Computed values

crystal & space group & system & functional & remark & ω$_{max}$(Γ) [cm^-1] & measured \\
\hline
HfZn3Ga3 & R-3m & - & DFT (PBEsol) & without LO-TO splitting & 240 & - \\
Na$_2$ZnGeO$_4$ & Pc, #7 & - & r2SCAN+rVV10 & without LO-TO splitting & 780 & - \\
Tl$_5$Se$_2$Br & I4/mcm, #140 & - & r2SCAN+rVV10 & without LO-TO splitting & 130 & - \\
rhombohedral ordered SnS0.25Se0.25Te0.5 & R-3m & - & DFT-LDA & without LO-TO splitting & 193 & - \\
Ba2SrSc & Pmmm & - & PET-MAD-S 1.6 (machine-learned potential) & without LO-TO splitting & 112 & - \\
MgCl2 & - & sheet, +1% biaxial strain in its plane & WC & without LO-TO splitting & 399 & - \\
Ba$_2$Mg$_2$B$_2$TeO$_{10}$ & Cmce, #64 & - & DFT (r2SCAN) & without LO-TO splitting & 1350 & - \\
Ge$_2$SiN$_4$ & R3m, #160 & - & DFT (r2SCAN) & without LO-TO splitting & 908 & - \\
Ba2CrSbO6 & Fm-3m & - & DFT (r2SCAN) & without LO-TO splitting & 743 & - \\
BaH2 & Pnma & - & DFT (r2SCAN) & without LO-TO splitting & 979 & - \\
CO2 & Cmce & at 0.5 GPa & optB86b-vdW & without LO-TO splitting & 2351 & CO2 (alpha-CO2 (cubic), Pa-3): highest zone-centre phonon 2344 cm⁻¹ (film, 65 K, infrared transmission spectroscopy) \\
ε-dititanium nitride & P4$_2$/mnm, #136 & under uniaxial strain of +1.5% in the [110] direction & DFT (r2SCAN) & without LO-TO splitting & 642 & - \\
SrAuCrTe$_3$ & P2$_1$/m, #11 & - & r2SCAN+rVV10 & without LO-TO splitting & 216 & - \\
Ni$_3$Sn$_4$ & R-3m, #166 & - & DFT (r2SCAN) & without LO-TO splitting & 237 & - \\
PtSeSO8 & Cm & -0.8% biaxial strain in the (010) plane & r2SCAN+D3(BJ) & without LO-TO splitting & 1349 & - \\
RuAl$_2$ & I4/mmm, #139 & under uniaxial strain of +1.5% in the [001] direction & AM05+SOC & without LO-TO splitting & 444 & - \\
Ru$_5$Ni & P4/mmm, #123 & - & DFT (r2SCAN) & without LO-TO splitting & 247 & - \\
Pt3Cd & Pm-3m & - & hybrid DFT (HSE06) & without LO-TO splitting & 191 & - \\
CuGa3Bi2Se2 & P-4m2 & - & DFT (PBEsol) & without LO-TO splitting & 214 & - \\
CaTiIrO$_6$ & P-31c, #163 & - & DFT (r2SCAN) & has imaginary modes; without LO-TO splitting & 712 & - \\
trimagnesium dinitride & P6$_3$/mmc, #194 & biaxially strained by -1.5% in the (0001) plane & SG4 & without LO-TO splitting & 677 & - \\
Cs$_3$RbNa$_2$As$_2$ & P3m1, #156 & - & DFT (r2SCAN) & without LO-TO splitting & 144 & - \\
AgPS & Pnma, #62 & - & DFT (r2SCAN) & without LO-TO splitting & 520 & - \\
ZnRhF$_6$ & P-31c, #163 & - & DFT (r2SCAN) & without LO-TO splitting & 662 & - \\